Computed values

When LuSc2Hf6 [Cmcm] is calculated with DFT (r2SCAN), the density is 10.62 g/cm³, the energy above competing phases is 26 meV/atom, the cohesive energy is 5.60 eV/atom and the states at Fermi level is 0.80 per eV per atom. When β-cristobalite-type GeO2 [I-42d] is calculated with DFT (PBEsol) (remark: doubtful), the volume is 16.1 Å³ per atom. As measured, GeO2 (P42/mnm) has a volume of 9.26 Å³/atom (diffraction).